Simulation summary

According to r2SCAN+rVV10, the (0 1 1) surface plane of YPSe3S (P-1, triclinic) (top layer Se, then S) has a Δz of surface Se (positive away from the slab center) of -0.51 angstrom.

According to r2SCAN+rVV10, trigonal HfSe2(0001) covered by hexagonal NbB2(11-20) has a shortest interatomic distance across the interface of 2.81 angstrom and an interface dipole Δ of -0.10 eV.

According to r2SCAN+U, Cu2NiTaO6 (P1) has an average atomic basin volume of copper from Bader analysis of 8.4 Å^3, an average atomic basin volume of nickel from Bader analysis of 8.9 Å^3, an average atomic basin volume of tantalum from Bader analysis of 9.1 Å^3 and an average atomic basin volume of oxygen from Bader analysis of 11.6 Å^3.

According to r2SCAN+rVV10, I-4 Ni3P(110) on P42/mnm RuO2(110) has an interfacial work of separation of 1.61 J/m^2, a shortest interatomic distance across the interface of 1.69 angstrom and a ΔΦ (film relative to the substrate) of -0.61 eV.

At the r²SCAN level, V4SnC2P (P-6m2, hexagonal) shows a density of states at the Fermi level with spin-orbit coupling of 0.56 per eV per atom.

According to G0W0@r2SCAN, wurtzite-derived MgGeN2 (start: r²SCAN) has a G0W0-corrected r2SCAN minimum direct band gap of 4.64 eV and a difference between the direct and fundamental band gaps (G0W0 from r2SCAN) of 0.00 eV. Experiment gives MgGeN2 (Pna21) a band gap of 4.28 eV (film, optical transmittance).

According to r²SCAN, SrMnFeP2 (I-4m2) has an average atomic basin volume of strontium from Bader analysis of 18.9 Å^3, an average atomic basin volume of manganese from Bader analysis of 11.8 Å^3, an average atomic basin volume of iron from Bader analysis of 12.6 Å^3 and an average atomic basin volume of phosphorus from Bader analysis of 24.7 Å^3.

According to r2SCAN with HSE06 band edges, substitutional Ce on the Ge site in tetragonal ordered BeGe₀.₅Si₀.₅As₂ (I4̄) (in the growth regime where the defect forms most readily) has a ΔEf(q = +2) with the Fermi energy at the VBM of 3.66 eV, a ΔEf(q = +1) with the Fermi energy at the VBM of 3.19 eV, a ΔEf(q = 0) with the Fermi energy at the VBM of 3.13 eV, a ΔEf(q = -1) with the Fermi energy at the VBM of 3.82 eV and a ΔEf(q = -2) with the Fermi energy at the VBM of 5.82 eV.